For cerium (Ce), the electron affinity is 0.60 eV.

Praseodymium (Pr) has an electron affinity of 0.11 eV.

The electron affinity of neodymium (Nd) is 0.097 eV.

The electron affinity of europium (Eu) is 0.12 eV.

The electron affinity of the gadolinium (Gd) atom is 0.21 eV.

The measured electron affinity of terbium (Tb) is 0.13 eV.

What is the electron affinity of dysprosium (Dy)? It is 0.015 eV.

What is the electron affinity of ytterbium (Yb)? It is zero or negative, since the atom doesn't bind an extra electron.

The electron affinity of lutetium (Lu) is 0.24 eV.

The electron affinity of the hafnium (Hf) atom is 0.18 eV.